With PET-OMat-S (machine-learned potential), we obtain for wurtzite ZnS (uniaxial strain ∥ [0001]: -0.5%) a minimum optical phonon frequency ω_min at the Γ point (imaginary modes negative) of 75.58 cm-1.
Calculations on orthorhombic TlMnZrF7 (space group Cmcm) with r2SCAN+U (remark: the magnetic order is undecided) yield a magnetization M of 0.50 μB per atom.
With DFT-r2SCAN, we obtain for Cs2CoO3 (space group C2/m) a ρ of 4.67 g cm⁻³, a ΔE vs. competing phases of 21 meV per atom and an atomization energy per atom of 3.88 eV per atom.
Calculations on zircon-type ThGeO4 with DFT-HSE06 yield a mean atomic volume of 14.3 A^3/atom. Experimentally, ThGeO4 (I41/amd) has a volume of 14.24 Å³/atom (diffraction).